First-principles data

Au2In (I4/mmm) was studied in GGA-PBEsol, where its cell volume per atom equals 18.7 Å³ per atom.
Within r²SCAN, Sc₃Zn₉Ga₂ (Immm) is found to have a cell volume per atom of 16.2 Å³ per atom.
Fe₂Co₃Pt (P4mm) was studied in HSE (remark: doubtful: the cell isn't fully relaxed), where its cell volume per atom equals 12.7 Å³ per atom.
Ca3TiOS4 (P-1) was studied in r²SCAN, where its cell volume per atom equals 20.7 Å³ per atom.
Within r²SCAN, CaSO4 (Cm) is found to have a cell volume per atom of 19.3 Å³ per atom. Measurements on CaSO4 (Cmcm) find a volume of 12.73 Å³/atom (diffraction).
Na₂HfI₆ (R3̄) was studied in vdW-DF, where its cell volume per atom equals 41.9 Å³ per atom.
Sc₄SnSe₃ (Cmmm) (-2.25% biaxial strain in the (010) plane) was studied in HSE, where its cell volume per atom equals 20.7 Å³ per atom.
Within r2SCAN+rVV10, SrPdSb₂ (Cmcm) is found to have a cell volume per atom of 26.6 Å³ per atom.